First-principles data

## MnAs2F12 (space group P21, No. 4)
r2SCAN+U+rVV10 results
mean atomic volume: 12.3 Å^3/atom

## InGa2AlSb4 (space group Cm)
r²SCAN results
mean atomic volume: 30.5 Å^3/atom

## AlGa2As2Sb (space group P3m1, No. 156)
PET-OMAD-S (machine-learned potential) results
mean atomic volume: 24.7 Å^3/atom

## Zn9Pt4Zr11 (space group Cmmm, No. 65)
r²SCAN results
mean atomic volume: 18.6 Å^3/atom

## Al2V3 (space group P4/mbm, No. 127), 10 GPa
r²SCAN results
mean atomic volume: 13.4 Å^3/atom

## Sr2C2O6Cl (space group C2/m, No. 12)
r²SCAN results
mean atomic volume: 14.4 Å^3/atom

## orthorhombic FeNdO3
r2SCAN+U results
mean atomic volume: 11.9 Å^3/atom
experiment: volume 11.82 Å³/atom (293 K, diffraction)

## zircon-type VScO4 (space group I41/amd, No. 141)
HSE results
mean atomic volume: 11.7 Å^3/atom
experiment: volume 11.79 Å³/atom (296 K, diffraction)

## HfNbMo2 (space group Fm-3m)
SCAN results
mean atomic volume: 17.1 Å^3/atom

## GeSi6C7 (space group R3, No. 146)
r²SCAN results
mean atomic volume: 10.6 Å^3/atom

## N2H8NaCrF6 (space group Fm-3m, No. 225)
r2SCAN+U results
mean atomic volume: 8.5 Å^3/atom

## FeMoSi (space group Pnma, No. 62)
r²SCAN results
mean atomic volume: 13.1 Å^3/atom

## RuCr8 (space group I4/mmm, No. 139), -3% isotropic strain within the (001) plane
GGA-PBEsol results
mean atomic volume: 11.0 Å^3/atom

## CuK2AsSe4 (space group Fddd, No. 70)
r²SCAN results
mean atomic volume: 28.5 Å^3/atom

## CaBi2HfO6 (space group R3)
GGA-PBEsol results
mean atomic volume: 14.7 Å^3/atom

## Ni6Sm3Sb5 (space group P-6, No. 174)
r2SCAN+rVV10 results
mean atomic volume: 19.7 Å^3/atom

## CdRbSbBr3Cl3 (space group P1, No. 1), uniaxial strain ε = +0.8% along [100]
r²SCAN results
mean atomic volume: 35.4 Å^3/atom

## Rb2Li2P2Se6 (space group C2/m)
r2SCAN+rVV10 results
mean atomic volume: 28.5 Å^3/atom

## MoZr3 (space group Imma, No. 74)
HSE results
mean atomic volume: 20.9 Å^3/atom

## RuV2Ti (space group F-43m, No. 216), 6 GPa
PET-MAD-S 1.6 (machine-learned potential) results
mean atomic volume: 13.5 Å^3/atom

## ArSe2 (space group P21, No. 4)
r2SCAN+rVV10 results
mean atomic volume: 31.2 Å^3/atom

## RuScGe2 (space group Pbam, No. 55)
r²SCAN results
mean atomic volume: 16.3 Å^3/atom

## Al18Ni3Co5 (space group Cm, No. 8)
r²SCAN results
mean atomic volume: 13.6 Å^3/atom

## PbS (space group Cmcm, No. 63), 8 GPa
DFT-LDA results
mean atomic volume: 21.5 Å^3/atom
experiment: PbS (Fm-3m) at ambient pressure: volume 26.15 Å³/atom (diffraction)